Measured properties

Task: give the experimental result for GaCuP2Cl4 (Ccce, Z = 8, 100 K, diffraction).
Answer: volume of the unit cell 1575 Å³

Q: What volume of the unit cell has been measured for C4H2KO2 (P21/c, 36 atoms per cell, 293 K, diffraction)?
A: 442 Å³.

Q: What volume of the unit cell has been measured for AlPt (cubic, P213, Z = 4)?
A: 114.1 Å³.

Q: What volume of the unit cell has been measured for CsRe6S8Br3 (P21/c, Z = 4, 293 K, diffraction)?
A: 1760 Å³.

Q: What volume of the unit cell has been measured for Cs2HfBr6 (K2PtCl6 type, Fm-3m, 36 atoms per cell)?
A: 1299 Å³.

Q: What volume of the unit cell has been measured for InGaO3 (P63/mmc, Z = 2, diffraction)?
A: 114.2 Å³.

Task: give the experimental result for K2NpO4 (I4/mmm, Z = 2, powder, 295 K, X-ray diffraction).
Answer: volume of the unit cell 242.7 Å³

Q: What volume of the unit cell has been measured for Cs4Mo5P2O22 (C2221, Z = 4, 296 K, diffraction)?
A: 2408 Å³.

Q: What volume of the unit cell has been measured for LiH7C4O2 (P21/c, Z = 4, 298 K, diffraction)?
A: 533.1 Å³.

Q: What volume of the unit cell has been measured for PuMoC2 (Pnma, 16 atoms per cell)?
A: 196.7 Å³.

Q: What volume of the unit cell has been measured for NiFe2O4 (inverse spinel, Fd-3m, 56 atoms per cell)?
A: 579.6 Å³.

Q: What volume of the unit cell has been measured for TaIrTe4 (Pmn21, Z = 4, single crystal, single-crystal X-ray diffraction)?
A: 627.4 Å³.